Simulation summary

Task: estimate the r2SCAN+rVV10 result for C14H24Si2 [C2/m, #12].
Answer: principal component of the electric field gradient at the silicon site 3.36 ×10²¹ V/m² and asymmetry parameter of the electric field gradient at Si 0.06

Q: What does r2SCAN give for Fe5Co3 [R-3m, #166]?
A: The hyperbolic bandwidth is 0.00 eV and the average imaginary part of the interband relative permittivity (800–2500 nm) is 27.

Task: estimate the HSE06 result for BaLaCoNbO6 [P1, #1].
Answer: calculated energy band gap 3.70 eV

Q: What does r2SCAN give for C-type ytterbium disilicate (T = 300 K)?
A: The κ_lat (a axis) is 9.6 W/m-K, the lattice contribution to the b-axis thermal conductivity is 5.9 W/m-K and the c-axis lattice thermal conductivity is 7.7 W/m-K.
In experiments on Yb2Si2O7 (C2/m), the thermal conductivity is 4.45 W/(m K) (295 K) and the thermal conductivity is 5.5 W/(m K) (polycrystal, 295 K, steady-state thermoreflectance).

Task: estimate the r2SCAN+rVV10 result for hafnium lutetium lanthanum oxide glass (Lu/(Hf+Lu+La) = 0.28, La/(Hf+Lu+La) = 0.22) (remark: a learned potential made the glass; this method failed its lab check; its conductivities tend to be low).
Answer: Allen–Feldman (AF) thermal conductivity at T = 300 K 0.761 W/m-K and heat diffusivity at 300 K 0.321 mm²/s

Q: What does r2SCAN with the coupling to phonons give for ZrTi2Co [Cmcm, #63]?
A: The r2SCAN Sommerfeld coefficient is 23.71 mJ/(mol K²).

Q: What does PBEsol give for TiZr4Zn3 [P4/mmm, #123]?
A: The bulk resistivity at room temperature is 71.3 μΩ cm.

Task: estimate the r2SCAN+rVV10 result for C15H10Br2N2O2 [P-1].
Answer: average volume per atom 11.2 A^3/atom

Task: estimate the HSE06+SOC result for holes in Al2AsP [P-4m2].
Answer: maximum PF/τ at 300 K 13 ×10¹⁰ W/(m K² s), maximum PF/τ at 600 K 46 ×10¹⁰ W/(m K² s) and maximum PF/τ at 900 K 87 ×10¹⁰ W/(m K² s)

Q: What does r2SCAN give for V5Mn2Zn3 [Pmm2, #25]?
A: The average volume per atom is 13.5 A^3/atom.

Q: What does r2SCAN+rVV10 give for the (1 1 1) cesium silver antimony chloride double perovskite surface (half a plane of Ag termination above CsCl3)?
A: The average surface stress (f_xx + f_yy)/2 (positive in tension) is 0.1 N/m.

Q: What does r2SCAN+rVV10 give for Ta2CSe2 [R-3m, #166]?
A: The n(Ta 5d) per atom summed over filled states is 3.8, the n(C 2p) per atom summed over filled states is 3.4, the centre of gravity of the occupied C 2p states with respect to the Fermi energy is -5.08 eV, the n(Se 4p) per atom summed over filled states is 4.3 and the centre of gravity of the occupied Se 4p states with respect to the Fermi energy is -3.53 eV.